Computed values

crystal; space group; system; functional; remark; result; measured
BaNiN; P42/mmc; -; r2SCAN meta-GGA; -; "E_hull 71 meV/atom; DOS at the Fermi level 0.43 per eV per atom; Sommerfeld constant without mass enhancement 3.00 mJ/(mol K²); volumetric mass density 6.27 g/cc"; -
Hf6CoPt2; Amm2; -; r2SCAN meta-GGA; -; "E_hull 90 meV/atom; atomization energy per atom 6.59 eV atom⁻¹; DOS at the Fermi level 0.86 per eV per atom; Sommerfeld constant without mass enhancement 18.27 mJ/(mol K²); volumetric mass density 14.7 g/cc; energy of formation including the spin-orbit interaction -0.574 eV atom⁻¹"; -
TiNb4; Fmmm; -; r2SCAN meta-GGA; -; "E_hull 16 meV/atom; atomization energy per atom 6.07 eV atom⁻¹; DOS at the Fermi level 1.35 per eV per atom; Sommerfeld constant without mass enhancement 15.85 mJ/(mol K²); volumetric mass density 7.79 g/cc"; -
La2Ga3Si; P-6m2; -; r2SCAN meta-GGA; -; "E_hull 13 meV/atom; atomization energy per atom 4.32 eV atom⁻¹; DOS at the Fermi level 0.37 per eV per atom; Sommerfeld constant without mass enhancement 5.28 mJ/(mol K²); volumetric mass density 6.15 g/cc"; -
Ru5Pt; P-62m; -; r2SCAN meta-GGA; -; "E_hull 19 meV/atom; atomization energy per atom 6.19 eV atom⁻¹; DOS at the Fermi level 0.73 per eV per atom; Sommerfeld constant without mass enhancement 10.38 mJ/(mol K²); volumetric mass density 14.09 g/cc; energy of formation including the spin-orbit interaction 0.006 eV atom⁻¹"; -
Lu2B4O9; P-1; -; a learned potential, harmonic, at constant volume, without any electrons' part, on a structure that the potential relaxed and DFT didn't; -; constant-volume heat capacity CV at 298 K (MLIP, harmonic approximation) 208 J/(mol K); -
CrHf2Pd; Fm-3m; -; PBEsol+DMFT; -; linear specific heat coefficient γ 11.988 mJ/(mol K²); -
PSe; P21/c; -; r2SCAN+rVV10; -; "CV,m at 50 K 15.2 J/(mol K); CV,m at 100 K 26.2 J/(mol K); CV,m at 200 K 39.4 J/(mol K); CV,m at 298 K 44.4 J/(mol K); CV,m at 600 K 48.4 J/(mol K); CV,m at 1000 K 49.4 J/(mol K)"; -
Ni7Pd2As2; P-1; -; r2SCAN meta-GGA; -; "E_hull 115 meV/atom; atomization energy per atom 4.31 eV atom⁻¹; DOS at the Fermi level 0.69 per eV per atom; Sommerfeld constant without mass enhancement 18.0 mJ/(mol K²); volumetric mass density 9.57 g/cc"; -
Lu2PdAg; P4/mmm; -; PBEsol+DMFT; -; linear specific heat coefficient γ 5.376 mJ/(mol K²); -
AgMn3I8; C2/m; -; r2SCAN+U+rVV10; -; "E_hull 19 meV/atom; DOS at the Fermi level 0.36 per eV per atom; Sommerfeld constant without mass enhancement 10.3 mJ/(mol K²); volumetric mass density 5.31 g/cc; energy of formation including the spin-orbit interaction -0.651 eV atom⁻¹"; -
amorphous Ge42As27Se31; -; -; r2SCAN+rVV10; a learned potential made the glass; "vibrational contribution to the entropy at 300 K 4.58 k_B per atom; E_ZPE 28.3 meV/atom"; -
ZnRh2O4; Fd-3m; -; r2SCAN, quasi-harmonic to first order, at constant pressure, with the electrons' part, if any; -; r2SCAN isobaric heat capacity at 300 K 130.9 J/(mol K); -
MgY2Al; Fm-3m; -; GGA-PBEsol; -; "softest optical mode frequency at q = 0 (negative if unstable) 157.7 cm⁻¹; mean linear expansion coefficient α at 300 K 11.89 ppm/°C; mean Gruneisen parameter ⟨γ⟩ (300 K) 1.261; constant-pressure heat capacity at 300 K 96.88 J/(mol K); entropy at 298.15 K 135.64 J/(mol K)"; -
Sc2PSe; P4/mmm; -; r2SCAN meta-GGA; -; "softest optical mode frequency at q = 0 (negative if unstable) 117.3 cm⁻¹; mean linear expansion coefficient α at 300 K 11.17 ppm/°C; linear thermal expansion coefficient perpendicular to the c axis at 300 K 11.15 ppm/°C; linear thermal expansion coefficient parallel to the c axis at 300 K 11.20 ppm/°C; mean Gruneisen parameter ⟨γ⟩ (300 K) 1.664; constant-pressure heat capacity at 300 K 93.92 J/(mol K)"; -
W2VMoS2Te5Se; P1; -; PBEsol+DMFT; doubtful: the k-mesh, or the interpolation on it, may be too coarse; linear specific heat coefficient γ 20.75 mJ/(mol K²); -
Nb2VS3; R32; -; PBEsol+DMFT; -; linear specific heat coefficient γ 17.586 mJ/(mol K²); -
IrPtCo6Si4; Pm; under biaxial strain of +0.5% in the (001) plane; PBEsol+DMFT; -; linear specific heat coefficient γ 51.68 mJ/(mol K²); -
ZrRuCoGe; P-43m; -; PBEsol+DMFT; -; linear specific heat coefficient γ 15.328 mJ/(mol K²); -
Sr5Mg2In; Pbam; -; r2SCAN meta-GGA; -; "E_hull 67 meV/atom; atomization energy per atom 2.00 eV atom⁻¹; DOS at the Fermi level 0.77 per eV per atom; Sommerfeld constant without mass enhancement 14.64 mJ/(mol K²); volumetric mass density 3.08 g/cc"; -
Cr2Ni6Pd; C2/m; -; r2SCAN meta-GGA; -; "E_hull 75 meV/atom; atomization energy per atom 4.29 eV atom⁻¹; DOS at the Fermi level 1.09 per eV per atom; Sommerfeld constant without mass enhancement 23.13 mJ/(mol K²); volumetric mass density 9.05 g/cc"; -
Al3NPAs; Imm2; -; GGA-PBEsol; -; "softest optical mode frequency at q = 0 (negative if unstable) 95.78 cm⁻¹; mean linear expansion coefficient α at 300 K 3.629 ppm/°C; mean Gruneisen parameter ⟨γ⟩ (300 K) 0.551; constant-pressure heat capacity at 300 K 121.80 J/(mol K); entropy at 298.15 K 127.56 J/(mol K)"; -
Ti3Cu3Ga2; Pmmm; -; r2SCAN meta-GGA; -; "E_hull 80 meV/atom; atomization energy per atom 4.18 eV atom⁻¹; DOS at the Fermi level 0.50 per eV per atom; Sommerfeld constant without mass enhancement 9.36 mJ/(mol K²); volumetric mass density 6.90 g/cc"; -
Pd; Im-3m; -; PBEsol+DMFT; -; linear specific heat coefficient γ 3.579 mJ/(mol K²); Pd (Fm-3m): Sommerfeld coefficient 9.45 mJ/(mol K²)
Y2Ir2Cu; C2/c; -; r2SCAN meta-GGA; -; "E_hull 34 meV/atom; atomization energy per atom 5.96 eV atom⁻¹; DOS at the Fermi level 0.46 per eV per atom; Sommerfeld constant without mass enhancement 5.40 mJ/(mol K²); volumetric mass density 10.63 g/cc; energy of formation including the spin-orbit interaction -0.670 eV atom⁻¹"; -
MoW2VSe5Te3; Pm; -; PBEsol+DMFT; -; linear specific heat coefficient γ 10.69 mJ/(mol K²); -
Mg(VO)2(PO4)2; C2/m; -; r2SCAN+U; -; "CV,m at 50 K 26 J/(mol K); CV,m at 100 K 86 J/(mol K); CV,m at 200 K 183 J/(mol K); CV,m at 298 K 242 J/(mol K); CV,m at 600 K 324 J/(mol K); CV,m at 1000 K 354 J/(mol K)"; -
YbIr6Si4; P-6m2; -; r2SCAN meta-GGA; -; "E_hull 0.0 meV/atom; atomization energy per atom 6.63 eV atom⁻¹; DOS at the Fermi level 0.67 per eV per atom; Sommerfeld constant without mass enhancement 17.5 mJ/(mol K²); volumetric mass density 14.86 g/cc; energy of formation including the spin-orbit interaction -0.844 eV atom⁻¹"; -
cubic perovskite BaMoO3; Pm-3m; -; PBEsol+DMFT; -; linear specific heat coefficient γ 8.360 mJ/(mol K²); -
YRh2Zn10; Fmmm; -; r2SCAN meta-GGA; -; "E_hull 96 meV/atom; atomization energy per atom 2.58 eV atom⁻¹; DOS at the Fermi level 0.43 per eV per atom; Sommerfeld constant without mass enhancement 13.0 mJ/(mol K²); volumetric mass density 7.86 g/cc"; -
SrFe6Ge6; P6/mmm; -; r2SCAN meta-GGA; -; "E_hull 102 meV/atom; atomization energy per atom 4.16 eV atom⁻¹; DOS at the Fermi level 0.26 per eV per atom; Sommerfeld constant without mass enhancement 7.9 mJ/(mol K²); volumetric mass density 7.44 g/cc"; -
RuIrCuSi; F-43m; -; r2SCAN meta-GGA; -; "E_hull 84 meV/atom; atomization energy per atom 5.81 eV atom⁻¹; DOS at the Fermi level 1.06 per eV per atom; Sommerfeld constant without mass enhancement 9.96 mJ/(mol K²); volumetric mass density 12.73 g/cc; energy of formation including the spin-orbit interaction -0.302 eV atom⁻¹"; -